DFT results

| formula | symmetry | theory | result | experimental value |
|---|---|---|---|---|
| α-Bi₂Ti₄O₁₁ | - | Boltzmann equation in the hybrid HSE06 | κC/(κP + κC) at room temperature (phonon BTE, HSE06) 32.75 %; lattice thermal conductivity anisotropy ratio κ_max/κ_min at room temperature (BTE, HSE06) 1.39; min. principal κL (300 K, BTE, HSE06) 2.33 W m⁻¹ K⁻¹; average phonon linewidth as a percentage of frequency at room temperature from a BTE calculation at the HSE06 level 3.79 %; Tr(κph)/3 at room temperature at the HSE06 level 2.78 W m⁻¹ K⁻¹ | - |
| perovskite CaTiO₃ | Pnma | Boltzmann equation in the hybrid HSE06 | κC/(κP + κC) at room temperature (phonon BTE, HSE06) 46.85 %; lattice thermal conductivity anisotropy ratio κ_max/κ_min at room temperature (BTE, HSE06) 1.10; min. principal κL (300 K, BTE, HSE06) 2.88 W m⁻¹ K⁻¹; average phonon linewidth as a percentage of frequency at room temperature from a BTE calculation at the HSE06 level 7.52 %; mean phonon thermal conductivity at room temperature from Boltzmann transport with the HSE06 hybrid functional 2.98 W m⁻¹ K⁻¹; directionally averaged HSE06 κL at room temperature with 20 nm grains 2.8 W m⁻¹ K⁻¹ | thermal conductivity 4.06 W/(m K) (polycrystal, 95.2% dense, 320 K, less the electrons' part, laser flash) |
| monoclinic Ga₂Se₃ | - | Boltzmann equation in the hybrid HSE06 | κC/(κP + κC) at room temperature (phonon BTE, HSE06) 1.63 %; lattice thermal conductivity anisotropy ratio κ_max/κ_min at room temperature (BTE, HSE06) 1.45; min. principal κL (300 K, BTE, HSE06) 4.37 W m⁻¹ K⁻¹; average phonon linewidth as a percentage of frequency at room temperature from a BTE calculation at the HSE06 level 1.01 %; Tr(κph)/3 at room temperature at the HSE06 level 5.16 W m⁻¹ K⁻¹ | Ga2Se3 (α, F-43m): thermal conductivity 0.51 W/(m K) (300 K) |